Calculated properties

Q: What does DFT-HSE06 give for α-AgGaO$_2$?
A: The theoretical E$_{gap}$ is 2.03 eV.
In experiments on it, the band gap is 2.38 eV (α, delafossite).

Task: estimate the r²SCAN+rVV10 result for Sr2CdI6 [P-31m].
Answer: E above hull 31 meV atom⁻¹, cohesive energy of the solid 3.05 eV atom⁻¹, mass per unit volume 4.56 g cm⁻³ and formation energy with SOC -1.485 eV atom⁻¹

Q: What does DFT-r2SCAN give for ZnMnScS$_4$ [Imma, #74]?
A: The root-mean-square displacement of Zn along one axis at 0 K is 0.047 Å, the root-mean-square displacement of Mn along one axis at 0 K is 0.046 Å, the root-mean-square displacement of Sc along one axis at 0 K is 0.049 Å and the root-mean-square displacement of S along one axis at 0 K is 0.053 Å.

Q: What does r²SCAN+U give for WP4O12 [C2/m]?
A: The ∂E$_g$/∂p is 38.0 meV/GPa, the theoretical dE_g/d ln V is -0.65 eV, the theoretical volume deformation potential of the minimum direct band gap is -0.63 eV, the volume dependence of the magnetic moment, ∂ln m/∂ln V is -0.02 and the K is 17.1 GPa.

Task: estimate the r²SCAN+rVV10 result for Fm-3m Au(111) deposited on Pm-3m YZn(110), fit 3.
Answer: work of separation 2.99 J m⁻², minimum distance across the interface d$_{min}$ 2.54 Å and contact potential 1.48 eV

Q: What does MS-B86bl give for NbW$_4$ [I4/m, #87]?
A: The theoretical E$_{gap}$ is 0.00 eV.

Task: estimate the r²SCAN+rVV10 result for an In$_4$SnBi$_4$(310) slab [I4/m, #87] (remark: perhaps lowered by a distortion).
Answer: surface energy per unit area 0.38 J m⁻²

Task: estimate the DFT-r2SCAN result for ErCo3B2 [P6/mmm].
Answer: G 143 GPa, E 351 GPa, Poisson's ratio 0.23, mass per unit volume 9.59 g cm⁻³, K 216 GPa and universal elastic anisotropy (A$_U$) 0.09

Task: estimate the r²SCAN+rVV10 result for NaBiMnSe$_3$ [P2$_1$/m, #11].
Answer: theoretical E$_{gap}$ 1.50 eV

Q: What does DFT-r2SCAN give for BaSrPuN3 [C2/c]?
A: The n-type DOS effective mass is 2.9 mₑ, the effective density of states for electrons at room temperature is 1.3e+20 cm^-3, the separation between the lowest conduction band and the next one of the same spin is 0.13 eV, the separation between the spin-up and spin-down conduction band minima is 0.67 eV, the m$_h$ is 3.7 mₑ and the valence-band density-of-states effective mass is 4.1 mₑ.

Q: What does mTASK give for Hf$_2$MoPd [Fm-3m, #225]?
A: The N(E) within ~0.2 eV of E$_F$ is 0.335 states/eV per atom and the mean Fermi speed is 4.859 10⁵ m/s.

Task: estimate the r²SCAN+rVV10 result for Ga$_2$CrTe$_4$ [P-3m1, #164].
Answer: Ga 4s PDOS at E$_F$ (states/eV/Ga atom) 0.17, Ga 4p PDOS at E$_F$ (states/eV/Ga atom) 0.069, Cr 3d PDOS at E$_F$ (states/eV/Cr atom) 0.83, Te 5s PDOS at E$_F$ (states/eV/Te atom) 0.038 and Te 5p PDOS at E$_F$ (states/eV/Te atom) 0.22

Q: What does DFT-r2SCAN give for a KAlP$_2$(100) slab [C222$_1$, #20]?
A: The surface energy per unit area is 0.24 J m⁻².

Q: What does r²SCAN+rVV10 give for Sr$_2$In$_3$Bi$_2$ [C2/m, #12]?
A: The reflectance dip wavelength is 520 nm and the R$_{min}$ at the reflectivity dip is 53 %.

Task: estimate the vdW-DF3-opt2 result for HfZrS$_2$ [Pmma, #51].
Answer: theoretical E$_{gap}$ 0.00 eV

Task: estimate the DFT-r2SCAN result for a CoSi$_2$(001) slab [Cmce, #64] (outermost layer a half layer of Si, subsurface Si).
Answer: WF 4.76 eV
Experimentally, CoSi2 (Fm-3m) has a work function of 4.62 eV (polycrystal).

Task: estimate the r²SCAN with HSE06 band edges result for a nitrogen self-interstitial in BaSi$_7$N$_{10}$ [Pc, #7].
Answer: ε(−1/−3) − E$_v$ 3.60 eV and E$_c$ − ε(−1/−3) 1.67 eV

Q: What does r²SCAN + spin-orbit coupling give for LaNi$_{12}$ [I4/mmm, #139]?
A: The total spin magnetisation (μ₀M_spin) is 0.52 T.

Q: What does EV93 give for W$_3$CrO$_{12}$ [I4mm, #107] (on the lattice of W3MoO12) (remark: doubtful)?
A: The k (589 nm) is 1.276.

Task: estimate the PET-OMAD-S (machine-learned potential) result for MgSiO$_3$ post-perovskite [Cmcm, #63].
Answer: V/N 8.2 Å³/atom
Experimentally, MgSiO3 (Pbca) has a volume of 10.39 Å³/atom (diffraction).

Task: estimate the DFT-r2SCAN result for Fr$_2$GeTe$_3$O$_{12}$ [R-3m, #166].
Answer: conduction-band effective mass 0.26 mₑ

Task: estimate the r²SCAN+rVV10 result for In2SeS2 [R-3m].
Answer: mass per unit volume 5.30 g cm⁻³ and cohesive energy of the solid 3.52 eV atom⁻¹

Q: What does r²SCAN+rVV10 give for K$_8$CaPo$_6$ [I-42m, #121]?
A: The V/N is 39.3 Å³/atom.

Task: estimate the r²SCAN with HSE06 band edges result for a phosphorus-on-aluminum antisite in Ga$_3$AlP$_4$ [P-43m, #215] (in the growth that favours it most).
Answer: defect formation enthalpy with the Fermi energy at midgap 1.89 eV